With DFT-r2SCAN, we obtain for W2Mo2NbCrC6 [Cm] (-3.6% biaxial strain in the (001) plane) a lattice constant a of 5.610 Å, a lattice constant b of 5.414 Å, a lattice constant c of 7.854 Å, a density of 10.99 g/cm³, a mean distance to the nearest neighbour of 2.126 Å and a shortest distance from W to its first shell of neighbours of 2.139 Å.
With BLYP, we obtain for AuITe [P21/c] (remark: it relaxed far from the starting structure) a lattice constant a of 13.184 Å, a lattice constant b of 8.203 Å, a lattice constant c of 7.616 Å and a cell angle β of 98.45 degrees. Experimentally, AuITe (P21/c) has a = 7.313, b = 7.624, c = 7.255 Å (crystal structure determination, on the paper's own axes).
Calculations on Co2Sc [Fd-3m] with BLYP yield a lattice constant a of 6.968 Å. In experiments on Co2Sc (Fd-3m), a = 6.928 Å (MgCu2 type).
With DFT-r2SCAN, we obtain for CGe3Si6 [Cm] a lattice constant a of 12.47 Å, a lattice constant b of 3.756 Å, a lattice constant c of 9.222 Å, a density of 3.520 g/cm³, a mean distance to the nearest neighbour of 2.219 Å and a β of the conventional cell of 119.5 °.
Calculations on GeSiSn [I-4m2] with DFT-r2SCAN yield a lattice constant a of 4.158 Å and a lattice constant c of 17.76 Å.
Calculations on alpha-C3Mg2 with DFT-r2SCAN yield a lattice constant a of 5.259 Å, a lattice constant b of 6.391 Å and a lattice constant c of 3.711 Å. In the lab, it shows a = 5.279 Å (powder X-ray diffraction, on the paper's own axes).
With DFT-r2SCAN, we obtain for Al3IrTi2 [P63/mmc] a lattice constant a of 5.143 Å and a lattice constant c of 8.114 Å.
With HSEsol, we obtain for Cl2Cu3H6MgO6 [P-3m1] a lattice constant a of 6.193 Å and a lattice constant c of 5.698 Å. In the lab, it shows a = 6.273, c = 5.747 Å (293 K, diffraction).
Calculations on Ga substituting for Cr in Cu2CoCrO4 [C2/m] (1 in 4) with DFT-HSE06 yield a lattice constant a of 5.028 Å, a lattice constant b of 2.914 Å, a lattice constant c of 11.32 Å, a mean distance from the doped site to its 6 nearest neighbours of 1.965 Å and a change in volume per atom of 0.231 %.
Calculations on Co2Si [Pnma] with HSE06+D3 yield a lattice constant a of 4.772 Å, a lattice constant b of 3.748 Å and a lattice constant c of 6.976 Å. Experiment gives Co2Si (Pnma) a = 4.906, b = 3.729, c = 7.09 Å (powder, Guinier X-ray diffraction, on the paper's own axes).
With DFT-PBEsol, we obtain for Y2ZnIn [I4/mmm] a lattice constant a of 5.123 Å, a lattice constant c of 7.263 Å, a density of 6.238 g/cm³, a mean distance to the nearest neighbour of 3.140 Å and a mean distance from Y to its 8 nearest neighbours of 3.140 Å.
Calculations on BaSrTe2 [P4/mmm] with DFT-r2SCAN yield a lattice constant a of 4.879 Å, a lattice constant c of 6.898 Å, a density of 4.855 g/cm³, a mean distance to the nearest neighbour of 3.449 Å and a mean distance from Sr to its 6 nearest neighbours of 3.450 Å.
Calculations on Sn substituting for Sb (10-fold site) in Ni5Sb2 [P-1] (1 in 8) with DFT-r2SCAN yield a lattice constant a of 5.392 Å, a lattice constant b of 6.080 Å, a lattice constant c of 6.959 Å, a mean distance from the doped site to its 10 nearest neighbours of 2.608 Å and a change in volume per atom of -0.093 %.
Calculations on NaC9H7O7 [P-1] with DFT-r2SCAN (remark: doubtful: two programs disagree under PBEsol) yield a lattice constant a of 7.058 Å, a lattice constant b of 7.080 Å and a longest distance from O to its first shell of neighbours of 1.476 Å. Experiment gives it a = 7.053, b = 7.124, c = 10.566 Å (single crystal, 296 K, single-crystal X-ray diffraction, on the paper's own axes).
With DFT-r2SCAN, we obtain for HfMoSi2C4 [P3m1] (+2% biaxial strain in the (0001) plane) a lattice constant a of 3.288 Å, a lattice constant c of 10.84 Å, a density of 6.192 g/cm³, a mean distance to the nearest neighbour of 1.950 Å, a shortest distance from Si to its first shell of neighbours of 1.837 Å and a longest distance from Si to its first shell of neighbours of 1.993 Å.
With DFT-PBEsol, we obtain for Cd2MgO7Zn4 [Cm] a lattice constant a of 10.31 Å, a lattice constant b of 3.082 Å and a lattice constant c of 9.398 Å.
Calculations on Cu2Ru [Cmcm] with DFT-r2SCAN yield a lattice constant a of 7.971 Å, a lattice constant b of 4.432 Å, a lattice constant c of 4.215 Å, a density of 10.18 g/cm³ and a mean distance to the nearest neighbour of 2.477 Å.
Calculations on O2PdZn [R-3m] with DFT-r2SCAN yield a lattice constant a of 2.970 Å, a lattice constant c of 18.14 Å, a density of 7.327 g/cm³, a mean distance to the nearest neighbour of 1.954 Å, a shortest distance from O to its first shell of neighbours of 1.927 Å and a longest distance from O to its first shell of neighbours of 2.035 Å.
Calculations on half-Heusler HfCoSb [F-43m] with DFT-r2SCAN yield a lattice constant a of 6.021 Å. As measured, it has a = 6.038 Å.
Calculations on H4Si [C2/c] (at 8 GPa) with HSE06+D3 yield a lattice constant a of 7.073 Å, a lattice constant b of 3.658 Å, a density of 1.362 g/cm³, a mean distance to the nearest neighbour of 1.468 Å, a shortest distance from H to its first shell of neighbours of 1.467 Å and a longest distance from H to its first shell of neighbours of 1.470 Å.
With DFT-PBEsol, we obtain for Cu5Ni3 [Cmmm] a lattice constant a of 7.026 Å, a lattice constant b of 7.045 Å, a lattice constant c of 3.522 Å, a density of 9.407 g/cm³, a mean distance to the nearest neighbour of 2.478 Å and a mean distance from Cu to its 12 nearest neighbours of 2.490 Å.
Calculations on C2Cl2FNS [P212121] (+2.4% biaxial strain in the (001) plane) with HSE06+D3 yield a lattice constant a of 6.123 Å, a lattice constant b of 8.639 Å, a lattice constant c of 11.38 Å, a density of 1.765 g/cm³, a mean distance to the nearest neighbour of 1.456 Å and a shortest distance from Cl to its first shell of neighbours of 1.742 Å. As measured, C2Cl2FNS (P212121) has a = 5.933, b = 8.387, c = 11.57 Å (193 K, diffraction, on the paper's own axes).
With DFT-r2SCAN, we obtain for HfMn4W [F-43m] (+1.5% uniaxial strain along [111]) a lattice constant a of 6.776 Å, a density of 12.43 g/cm³, a mean distance to the nearest neighbour of 2.514 Å, a shortest distance from Hf to its first shell of neighbours of 2.788 Å, a longest distance from Hf to its first shell of neighbours of 2.957 Å and a mean transverse strain of -0.476 %.
Calculations on orthorhombic BiO4Ta with MS2 yield a lattice constant a of 5.651 Å, a lattice constant b of 11.754 Å and a lattice constant c of 4.969 Å. In the lab, it shows a = 5.638, b = 11.773, c = 4.961 Å (diffraction, on the paper's own axes).
With DFT-PBE, we obtain for Y3Sc2Al3O12 [Ia-3d] a lattice constant a of 12.421 Å. Experimentally, Y3Sc2Al3O12 (Ia-3d) has a = 12.271 Å (diffraction).
With DFT-r2SCAN, we obtain for SiU3 [I4/mcm] a lattice constant a of 5.956 Å, a lattice constant c of 8.538 Å, a density of 16.28 g/cm³, a mean distance to the nearest neighbour of 2.860 Å and a shortest distance between two atoms of 2.821 Å. Measurements on SiU3 (I4/mcm) find a = 6.029, c = 8.697 Å (SiU3 type, body-centered tetragonal) and a density of 15.58 g/cm³ (body-centered tetragonal, X-ray diffraction).
Calculations on CuNi2Pb [Pmmn] with DFT-r2SCAN yield a lattice constant a of 4.321 Å, a lattice constant b of 5.485 Å, a lattice constant c of 4.665 Å, a density of 11.66 g/cm³, a mean distance to the nearest neighbour of 2.546 Å and a mean distance from Cu to its 12 nearest neighbours of 2.706 Å.
With DFT-r2SCAN, we obtain for Ge substituting for Ga (site 1 of 5) in Ba2CuGa7 [Cmm2] (1 in 21) a lattice constant a of 6.355 Å, a lattice constant b of 6.352 Å, a lattice constant c of 10.80 Å, a mean distance from the doped site to its 5 nearest neighbours of 2.682 Å and a change in volume per atom of -0.074 %.
Calculations on NiRhV2 [Cmcm] with DFT-r2SCAN yield a lattice constant a of 5.835 Å, a lattice constant b of 6.468 Å, a lattice constant c of 5.363 Å, a density of 8.647 g/cm³, a mean distance to the nearest neighbour of 2.463 Å and a shortest distance from V to its first shell of neighbours of 2.355 Å.
With DFT-r2SCAN, we obtain for Cr substituting for Si in Ni2SiO4 [Fd-3m] (1 in 4) a lattice constant a of 8.090 Å, a mean distance from the doped site to its 4 nearest neighbours of 1.801 Å and a change in volume per atom of 1.818 %.
With DFT (LDA), we obtain for A15 GaMo3 a lattice constant a of 4.879 Å. Experimentally, it has a = 4.939 Å (40 K, diffraction).